First-principles data

Within DFT-r2SCAN, LiCaAlN2 (space group P21/c) is found to have a vibrational entropy (50 K) of 1.5 J/(mol K), a vibrational entropy (100 K) of 10.5 J/(mol K), a vibrational entropy (200 K) of 40.5 J/(mol K), a vibrational entropy (298 K) of 71.0 J/(mol K), a vibrational entropy (600 K) of 143.0 J/(mol K) and a vibrational entropy (1000 K) of 203.0 J/(mol K).

EuMg<sub>3</sub>Ge<sub>3</sub> (space group Cmcm, no. 63) was studied in DFT-r2SCAN, where its energy above hull equals 10 meV/atom, its cohesive energy equals 3.17 eV/atom, its states at Fermi level equals 0.18 per eV per atom, its unenhanced Sommerfeld coefficient equals 3.01 mJ/(mol K²) and its density equals 4.70 g/cm³.

Within DFT-r2SCAN, CaNi<sub>6</sub>Al<sub>12</sub> (space group R-3m, no. 166) is found to have an energy above hull of 116 meV/atom, a cohesive energy of 4.30 eV/atom, a states at Fermi level of 0.15 per eV per atom, an unenhanced Sommerfeld coefficient of 7.0 mJ/(mol K²) and a density of 4.17 g/cm³.

Ba5MgSc2Mo2O15 (space group R-3m) was studied in r²SCAN, harmonic, where its ratio of the lowest phonon gap's upper edge to its lower (1 if there is no gap) by r2SCAN equals 1.06, its zero-point energy by r2SCAN equals 57.9 meV per atom and its vibrational entropy at 298 K by r2SCAN equals 565 J/(mol K).

La<sub>2</sub>YRh<sub>4</sub>As<sub>3</sub> (space group P-4m2, no. 115) was studied in DFT-r2SCAN, where its energy above hull equals 88 meV/atom, its cohesive energy equals 5.32 eV/atom, its states at Fermi level equals 0.53 per eV per atom, its unenhanced Sommerfeld coefficient equals 12.4 mJ/(mol K²) and its density equals 8.46 g/cm³.

Within PBEsol+DMFT, L10 CoPt (space group P4/mmm) (-1.2% uniaxial strain along [110]) is found to have an electronic heat capacity coefficient γ of 43.46 mJ/(mol K²).

Within r²SCAN, harmonic, at constant volume, ScTaGe (space group P4/nmm, no. 129) is found to have a harmonic heat capacity at 298 K by r2SCAN of 70.2 J/(mol K).

Sr<sub>2</sub>FeAlO<sub>6</sub> (space group P4/mmm, no. 123) was studied in r²SCAN+U, where its vibrational entropy (50 K) equals 8 J/(mol K), its vibrational entropy (100 K) equals 42 J/(mol K), its vibrational entropy (200 K) equals 126 J/(mol K), its vibrational entropy (298 K) equals 199 J/(mol K), its vibrational entropy (600 K) equals 354 J/(mol K) and its vibrational entropy (1000 K) equals 477 J/(mol K).

Within DFT-r2SCAN, CrPd<sub>4</sub>PtP (space group P4/mmm, no. 123) is found to have an energy above hull of 31 meV/atom, a cohesive energy of 4.55 eV/atom, a states at Fermi level of 0.43 per eV per atom, an unenhanced Sommerfeld coefficient of 7.14 mJ/(mol K²), a density of 11.2 g/cm³ and a formation energy with spin-orbit coupling of -0.400 eV/atom.

In<sub>2</sub>GaAs<sub>3</sub> (space group I-4m2, no. 119) was studied in r²SCAN+rVV10, where its vibrational entropy (50 K) equals 31.8 J/(mol K), its vibrational entropy (100 K) equals 82.8 J/(mol K), its vibrational entropy (200 K) equals 163.8 J/(mol K), its vibrational entropy (298 K) equals 218.4 J/(mol K), its vibrational entropy (600 K) equals 319.8 J/(mol K) and its vibrational entropy (1000 K) equals 396.0 J/(mol K).

TiP<sub>3</sub>TeO<sub>12</sub> (space group R3c, no. 161) was studied in DFT-r2SCAN, where its energy above hull equals 53 meV/atom, its cohesive energy equals 5.21 eV/atom, its states at Fermi level equals 0.09 per eV per atom, its unenhanced Sommerfeld coefficient equals 3.4 mJ/(mol K²), its density equals 3.22 g/cm³ and its formation energy with spin-orbit coupling equals -2.196 eV/atom.

Within DFT-PBEsol, rocksalt sodium hydride (NaH) (remark: doubtful) is found to have a mean linear thermal expansion coefficient at 300 K of 34.47 10⁻⁶/K, a mean Grüneisen parameter at 300 K of 1.213, a heat capacity at constant pressure at 300 K of 35.58 J/(mol K) and an entropy at 298.15 K of 38.12 J/(mol K). Experimentally, it has a linear thermal expansion coefficient of 64 10⁻⁶/K (295 K, quoted from Handbook of Physical Quantities), a heat capacity of 36.39 J/(mol K) (298 K) and a standard entropy of 40.02 J/(mol K) (298 K).

Within DFT-r2SCAN, Y4Ru3Pt (space group P4/mmm) is found to have an energy above hull of 21 meV/atom, a cohesive energy of 5.70 eV/atom, a states at Fermi level of 0.48 per eV per atom, an unenhanced Sommerfeld coefficient of 8.96 mJ/(mol K²), a density of 8.93 g/cm³ and a formation energy with spin-orbit coupling of -0.558 eV/atom.

ζ-diniobium pentoxide (Nb2O5) was studied in DFT-r2SCAN, where its isochoric heat capacity (50 K) equals 14.0 J/(mol K), its isochoric heat capacity (100 K) equals 49.0 J/(mol K), its isochoric heat capacity (200 K) equals 102.2 J/(mol K), its isochoric heat capacity (298 K) equals 130.2 J/(mol K), its isochoric heat capacity (600 K) equals 160.3 J/(mol K) and its isochoric heat capacity (1000 K) equals 168.7 J/(mol K). As measured, Nb2O5 (high-temperature form, P2/m) has a heat capacity of 31.57 cal/(mol K) (298 K).

Ca<sub>2</sub>AgSb (space group Fm-3m, no. 225) was studied in r²SCAN+rVV10, where its energy above hull equals 106 meV/atom, its cohesive energy equals 3.36 eV/atom, its states at Fermi level equals 0.04 per eV per atom, its unenhanced Sommerfeld coefficient equals 0.40 mJ/(mol K²), its density equals 4.92 g/cm³ and its formation energy with spin-orbit coupling equals -0.762 eV/atom.

ScZrAg<sub>6</sub> (space group C2/m, no. 12) was studied in DFT-r2SCAN, where its energy above hull equals 64 meV/atom, its cohesive energy equals 3.45 eV/atom, its states at Fermi level equals 0.47 per eV per atom, its unenhanced Sommerfeld coefficient equals 8.80 mJ/(mol K²) and its density equals 8.91 g/cm³.